crystal, symmetry, case, method, result, experiment
Ti, P6/mmm, P = 4 GPa, PET-OMat-S (machine-learned potential), lowest optical-branch frequency at the BZ center (negative for an imaginary mode) 104.7 1/cm, -
trigonal K2GeF6, -, -, DFT (r2SCAN), volume per atom 14 Å3/atom, volume = 14.13 Å³/atom (diffraction)
K2FeF5, P4/mmm, -, r2SCAN+U, "computed smallest direct band-gap energy Eg,dir 3.34 eV", -
W2LiN4H3, Pm, -, HSE06 with spin-orbit coupling, HSE06-calculated overall uniaxial share of spin polarisation at the valence band edge 55 %; valley splitting energy at the top of the valence band with the HSE06 hybrid functional 0.000 meV, -